Computed values

| compound | symmetry | functional | remark | result | lab value |
|---|---|---|---|---|---|
| chalcopyrite CuGaSe2 | I-42d | RPBE | - | sound velocity, longitudinal 4.16 km/s; shear wave velocity 2.31 km/s; characteristic Debye temperature Θ 264 K | Debye temperature 280 K (chalcopyrite) |
| rock salt NaBr | - | revPBE | - | sound velocity, longitudinal 3.16 km/s; shear wave velocity 1.83 km/s; characteristic Debye temperature Θ 196 K | longitudinal speed of sound 3.33 km/s (NaCl structure, polycrystal, derived from elastic constants and density, VRH average), transverse speed of sound 1.912 km/s (NaCl structure, polycrystal, derived from elastic constants and density, VRH average), Debye temperature 224 K (NaCl structure, 298 K, from elastic constants) |
| haydeeite (Cu₃Mg(OH)₆Cl₂) | - | DFT (r2SCAN) | - | sound velocity, longitudinal 5.05 km/s; shear wave velocity 2.87 km/s; characteristic Debye temperature Θ 424 K | - |
| amorphous Si–B–O–N (31.2 at.% Si, 3.9 at.% B, 58.4 at.% O and 6.5 at.% N) | - | r²SCAN+rVV10 | a learned potential made the glass; the cells have voids | longitudinal elastic wave speed 6.27 km/s; shear wave velocity 3.77 km/s | - |
| Ti3SiC2 | P63/mmc | DFT (PBEsol) | - | sound velocity, longitudinal 9.27 km/s; shear wave velocity 5.69 km/s; characteristic Debye temperature Θ 822 K | longitudinal speed of sound 9.142 km/s (polycrystal, ultrasonic pulse-echo), transverse speed of sound 5570 m/s, or 5.57 km/s (312 MAX phase), Debye temperature 813 K (polycrystal, from elastic constants, resonant ultrasound spectroscopy) |
| CdSiP₂ | I4̄2d | optB88-vdW | - | sound velocity, longitudinal 5.73 km/s; shear wave velocity 3.16 km/s; characteristic Debye temperature Θ 374 K | Debye temperature 282 K (chalcopyrite) |
| amorphous Si–B–Ca–O (15.9 at.% Si, 13.2 at.% B, 9.7 at.% Ca and 61.2 at.% O) | - | r²SCAN+rVV10 | a learned potential made the glass | longitudinal elastic wave speed 5.23 km/s; shear wave velocity 2.95 km/s | - |
| amorphous Si–Zn–B–Al–O (19.8 at.% Si, 6.7 at.% Zn, 6 at.% B, 4.9 at.% Al and 62.6 at.% O) | - | r²SCAN+rVV10 | a learned potential made the glass | longitudinal elastic wave speed 5.19 km/s; shear wave velocity 2.99 km/s | - |
| Th3P4-type La₃Te₄ | - | r²SCAN+D3 | - | sound velocity, longitudinal 3.64 km/s; shear wave velocity 1.92 km/s; characteristic Debye temperature Θ 201 K | Debye temperature 205 K (calorimetric, low-temperature heat capacity) |
| La2S3 | Pnma | rVV10 | - | sound velocity, longitudinal 4.89 km/s; shear wave velocity 2.61 km/s; characteristic Debye temperature Θ 293 K | Debye temperature 317 K (α) |
| amorphous Al–Mg–B–O–N (28.8 at.% Al, 10.8 at.% Mg, 7.5 at.% B, 28 at.% O and 24.8 at.% N) | - | r²SCAN+rVV10 | a learned potential made the glass | longitudinal elastic wave speed 8.39 km/s; shear wave velocity 4.64 km/s | - |